Calculated properties

* Ir2CoZn, (110) film, about 8 Å thick, with Ni for the outermost Co: LDA magnetization M 0.17 μ_B/atom
* Na2Pu2O7 (P21/m): r²SCAN+U magnetization M 0.00 μ_B/atom
* tetragonal Al3Co2Cu (No. 123), (110) surface plane, 10.0 Å thick layer: r2SCAN magnetization M 0.15 μ_B/atom
* monoclinic Mg4O5V (No. 15): r²SCAN+U magnetization M 0.00 μ_B/atom
* Ca3Ag5F12 (P-62m): r2SCAN magnetization M 0.05 μ_B/atom
* MnCo2Al (Fm-3m), +1.6% biaxial strain in the (001) plane, other dimensions held: WC magnetization M 1.01 μ_B/atom [experimental value: unstrained MnCo2Al (Fm-3m): saturation moment per atom 1.018 μB]
* RuCo (Pmma), on the lattice of RuIr: BLYP magnetization M 0.72 μ_B/atom
* tetragonal Ba5Bi3F (No. 140): r²SCAN+rVV10 magnetization M 0.00 μ_B/atom
* hexagonal Ge3Mo5 (No. 193): r2SCAN magnetization M 0.10 μ_B/atom
* monoclinic Be2Te5Zn3 (No. 5): HSE06 magnetization M 0.00 μ_B/atom
* monoclinic CoPd6 (No. 12): r2SCAN magnetization M 0.61 μ_B/atom
* monoclinic CLiMnNaO7P (No. 4): r²SCAN+U magnetization M 0.33 μ_B/atom
* orthorhombic La2Si3 (No. 63): r2SCAN magnetization M 0.04 μ_B/atom
* tetragonal C4H12F2CuN20 (No. 104): HISS magnetization M 0.03 μ_B/atom
* orthorhombic CaCo2O8Sb2 (No. 64): r²SCAN+U magnetization M 0.00 μ_B/atom
* orthorhombic CuGeMgO4 (No. 74): r²SCAN+U magnetization M 0.00 μ_B/atom
* LiFePO4 (Cmcm): r²SCAN+U magnetization M 0.00 μ_B/atom [experimental value: LiFePO4 (orthorhombic olivine, Pnma): saturation moment per atom 0.6286 μB (single crystal, in a saturating field, 5 K, pulsed-field magnetization)]
* monoclinic F7GaHf (No. 14): r²SCAN+rVV10 magnetization M 0.00 μ_B/atom
* ilmenite-type Cl3MnNa: optB86b-vdW magnetization M 1.00 μ_B/atom
* PuCl3 (P63/m): r2SCAN magnetization M 1.25 μ_B/atom
* tetragonal Al2Zr3 (No. 136): PBEsol magnetization M 0.00 μ_B/atom
* CrB-type BMn: PBEsol+SOC magnetization M 0.83 μ_B/atom [experimental value: saturation moment per atom 0.77 μB (10 K, vibrating-sample magnetometry)]
* tetragonal BaCo2GdO5 (No. 123): r²SCAN+U magnetization M 0.78 μ_B/atom
* orthorhombic Co5Mo2Rh (No. 38), ε_biax = +1% in the (010) plane: HSE06 magnetization M 0.83 μ_B/atom